Computed values

* AlBr2 (C2/m, no. 12): HSE06+BSE lowest direct exciton binding energy 1.010 eV, energy of the first bright exciton 3.576 eV, RI at 589 nm (incl. excitons) 2.007
* AgCdPO4 (I-4, no. 82), at the lattice parameters of NaCdPO4: G0W0+BSE lowest direct exciton binding energy 0.864 eV, RI at 589 nm (incl. excitons) 1.718
* MgTa2O6 (P42/mnm): HSE06+BSE lowest direct exciton binding energy 0.447 eV, RI at 589 nm (incl. excitons) 2.320 [observed: refractive index = 2.07 (in the basal plane, direct focusing in a polarizing microscope)]
* Ba2LaNbO6 (I4/m, no. 87), uniaxially strained by +1.6% along [100], zero transverse strain: HSE06+BSE (remark: doubtful) lowest direct exciton binding energy 0.620 eV, RI at 589 nm (incl. excitons) 2.233